Simulation summary

Ga3Al2PSb4 (space group R3m, no. 160) by GGA-PBEsol → lowest optical-branch frequency at the BZ center (negative for an imaginary mode) 33.19 cm^-1
Pd4CuAu (space group P4/mmm, no. 123) by r²SCAN → density of states at the Fermi level 1.06 per eV per atom
C14H12AgN3O5 (space group P-1, no. 2) by r2SCAN+rVV10 → electron m* (∥ a) 4.5 mₑ, effective mass of electrons at an angle of 5° to the crystallographic c axis 37 mₑ
NaSr2WO6 (space group P2_1/c, no. 14) by r²SCAN → formation enthalpy -2.6 eV atom⁻¹
palladium silicide (Pd2Si) (space group P-62m, no. 189) by r²SCAN → room-temperature resistivity 22 μΩ-cm [expt.: resistivity 30 μΩ cm (single crystal, high-purity bulk)]
amorphous silicon calcium oxynitride (Si0.79Ca0.21O1.347N0.296) by r2SCAN+rVV10 (remark: a learned potential made the glass) → electronic dielectric constant 2.62, static dielectric constant κ 6.65
Ca2AgAuAs2 (space group Pmmn) by r²SCAN → density ρ 6.62 g/cm^3, decomposition energy (negative if stable) 25 meV atom⁻¹, cohesive energy E_c 3.62 eV atom⁻¹, D(E_F) 0.02 per eV per atom
Ba2RhPdBi4 (space group Amm2) by r2SCAN+rVV10 → volume-normalised absorption cross-section of a small spherical particle in water over 400–700 nm 21 μm²/μm³, volume-normalised absorption cross-section of a small spherical particle in water over 700–1350 nm 7.4 μm²/μm³
LaPt2In7 (space group I4/mmm, no. 139) by r²SCAN → unscreened plasma frequency 5.07 eV, RMS Fermi velocity 8.75 ×10⁵ m/s, ρλ 17.7 ×10⁻¹⁶ Ω m², minimum unscreened plasma frequency 3.91 eV, highest plasma frequency ω_p in any direction 5.56 eV, resistivity × MFP along the best axis 15.0 ×10⁻¹⁶ Ω m²
titanium tin carbide MAX phase by RPBE → bulk modulus B 127 GPa [expt.: bulk modulus 152 GPa (211 MAX phase, hexagonal, powder, 300 K, high-pressure synchrotron XRD in DAC)]
TiNi on Ge(111) by r²SCAN → interface energy 0.04 J/m^2
KCdGeAs2 (space group P-1, no. 2) by r²SCAN → formation enthalpy -0.4 eV atom⁻¹
La6SbAs3Te2 (space group C2/m, no. 12) by r2SCAN+rVV10 → tellurium 5s band centre (filled states only, Fermi level at zero) -11.89 eV, tellurium 5p occupation number per atom 4.4, tellurium 5p band centre (filled states only, Fermi level at zero) -3.62 eV
polonium dioxide (PoO2) (space group Fm-3m, no. 225) by HSE → lowest optical-branch frequency at the BZ center (negative for an imaginary mode) 23.24 cm^-1
Ag2Zn (space group I4/mmm), +1.2% biaxial strain in the (100) plane by r²SCAN → lowest optical-branch frequency at the BZ center (negative for an imaginary mode) 82.61 cm^-1
β-calcium metasilicate (space group P-1, no. 2), 600 K by r²SCAN → cubic anharmonic force as a percentage of the harmonic force at classical thermal displacements 20, Γ_4ph as a percentage of Γ_total for heat-carrying phonons 16, Wigner coherence term as a percentage of total κ_L 31
Cs2KInSb2 (space group Ibam) by r2SCAN+rVV10 shifted to the HSE06 gap → long-wavelength refractive index 2.73, high-frequency dielectric constant 7.44, RI at 589 nm 3.25, zero-frequency electronic birefringence Δn(0) 0.170, birefringence at 589 nm 0.443, direct optical absorption onset E_onset at 1 μm⁻¹ 1.67 eV
YIn8 (space group I4/mmm, no. 139) by r²SCAN → closest In–In contact distance 3.23 Å, NN Y–In separation 3.33 Å
MoCr2Si6 (space group C222) by r²SCAN → elastic constant C11 433 GPa, elastic constant C12 75.2 GPa, elastic constant C13 114 GPa, elastic constant C22 444 GPa, elastic constant C23 118 GPa, elastic constant C33 449 GPa
SrZrO3 (space group Pnma) by r²SCAN → hole polaron binding energy (Fröhlich model) 553 meV, Fröhlich polaron binding energy E_p (electron) 188 meV
F-43m GaP(110) on F-43m BeTe(110) by r2SCAN+rVV10 with dielectric-dependent hybrid r2SCAN band edges → valence-band edge of GaP above that of BeTe -0.19 eV
CaLaSn (space group I4/mmm, no. 139) by r²SCAN → interband ε_2 at 0.5 eV 18, interband ε_2 at 0.75 eV 14, interband ε_2 at 1 eV 12, interband ε_2 at 1.25 eV 22, interband ε_2 at 1.5 eV 21, interband ε_2 at 2 eV 17
FeCo3Al2 (space group P4/mmm, no. 123) by HSE → magnetic moment per atom 0.9 μ_B/atom
Rb2Cu2ThS4 (space group C2/m) by r2SCAN shifted to the HSE06 gap → long-wavelength refractive index 2.31, high-frequency dielectric constant 5.32, RI at 589 nm 2.47, zero-frequency electronic birefringence Δn(0) 0.231, birefringence at 589 nm 0.324, direct optical absorption onset E_onset at 1 μm⁻¹ 2.39 eV
PbFeP2O7 (space group P2_1/c, no. 14) by HSE → size of the largest magnetic moment inside any iron atomic sphere 3.42 Bohr magnetons
AmCm3V4O16 (space group C222) by r2SCAN shifted to the HSE06 gap → a-axis refractive index at 589 nm 2.16, RI at 589 nm (along b) 2.02, c-axis refractive index at 589 nm 2.01
R-3 NaBiO3(0001) on P63/mmc GaS(0001) by r2SCAN+rVV10 with HSE06 band edges → valence-band edge of NaBiO3 above that of GaS -0.914 eV, conduction-band edge of NaBiO3 above that of GaS -0.557 eV
KZnPuTe3 (space group Cmcm, no. 63) by r2SCAN+rVV10 → c-axis hole effective mass 0.23 mₑ, hole effective mass along the a axis 0.95 mₑ, hole effective mass along b 1.9 mₑ
RhPd14Ga (space group Amm2) by r²SCAN → J_s 0.26 T, spin polarisation P(E_F) -54 %
Te3SeO8(001) covered by Cu(111) by r2SCAN+rVV10 (remark: this method failed a lab check: work of separation) → W_sep 0.389 J/m^2
Sr5Sn2P6 (space group Pbam) by HSE06 + spin-orbit coupling → intrinsic electrical conductivity in the a direction divided by the relaxation time at 600 K 0.00012 ×10¹⁸ per Ω m s, intrinsic electrical conductivity in the a direction divided by the relaxation time at 900 K 0.0048 ×10¹⁸ per Ω m s, relaxation-time-normalized electrical conductivity of the undoped crystal parallel to the b axis at 600 K 0.00016 ×10¹⁸ per Ω m s, relaxation-time-normalized electrical conductivity of the undoped crystal parallel to the b axis at 900 K 0.0071 ×10¹⁸ per Ω m s, σ_cc/τ at zero doping and T = 600 K 0.00068 ×10¹⁸ per Ω m s, σ_cc/τ at zero doping and T = 900 K 0.033 ×10¹⁸ per Ω m s
Ba7Sr2 (space group P-31m, no. 162) by r²SCAN → 5d-projected local density of states at the Fermi level per eV per barium atom 1.69, 4d-projected local density of states at the Fermi level per eV per strontium atom 0.78